Computed values

## Pd<sub>3</sub>AgCu<sub>2</sub> (P4/mmm, no. 123), neutral Cu on the Pd site (8-fold site), 24-atom cell, μ<sub>i</sub> = μ<sub>i</sub>(pure element)
OFR2 results
remark: doubtful: it includes the strain energy of another functional's geometry
energy of formation: 0.0 eV

## Nb<sub>3</sub>B<sub>4</sub> (Immm, no. 71), applied [010]–[001] shear of +3%
r²SCAN+SOC results
near-Fermi-level density of states (DOS, window half-width ≈ 0.2 eV): 0.286 states/eV per atom
elastic strain energy: 7.042 meV per atom
σ<sub>shear</sub>: 7.182 GPa

## delta′-dititanium nitride, ε<sub>biax</sub> = -3% in the (100) plane
PET-OMAD-S (machine-learned potential) results
V/N: 12 Å3/atom
observed: unstrained Ti2N (I41/amd): volume 12.58 Å³/atom (diffraction)

## MgZn3SeTe3 (R3m)
r2SCAN results
static relative permittivity: 9

## Ca3BiN (P63/mmc)
r²SCAN shifted to the HSE06 gap + spin-orbit coupling results
calculated absorption onset energy minus bandgap: 0.18 eV
absorption threshold for vertical transitions at α = 10 μm⁻¹: 1.73 eV
absorption coefficient at 589 nm from direct transitions: 16 per μm
maximum theoretical PV efficiency for a 0.5-micrometer-thick absorber (direct absorption only): 21.6 %

## C10H10Br4MnN2 (C2/c)
r²SCAN+rVV10 and HSE06 results
highest polar LO phonon frequency: 3270 cm⁻¹

## MnCoIr<sub>6</sub> (P4/mmm, no. 123)
r2SCAN results
elastic modulus c<sub>11</sub>: 560 GPa
elastic modulus c<sub>12</sub>: 123 GPa
elastic modulus c<sub>13</sub>: 213 GPa
elastic modulus c<sub>33</sub>: 480 GPa
elastic modulus c<sub>44</sub>: 223 GPa
elastic modulus c<sub>66</sub>: 131 GPa

## AuPS4 (P-1), holes
r²SCAN + spin-orbit coupling results
remark: The undoped crystal's own electrons and holes change the coefficient by 10 μV/K or more up to 10¹⁸ per cm³ at 900 K, and the second set's often at heavier doping and lower temperature too. Those values hang on the gap, and on giving electrons and holes the same relaxation time. r2SCAN usually makes a gap too narrow. HSE06 gives these bands a gap of 1.90 eV
thermopower at 600 K for a doping level of 1e+18 cm⁻³: 625 uV/K
thermopower at 600 K for a doping level of 1e+19 cm⁻³: 428 uV/K
thermopower at 600 K for a doping level of 1e+20 cm⁻³: 236 uV/K
thermopower at 600 K for a doping level of 1e+21 cm⁻³: 79 uV/K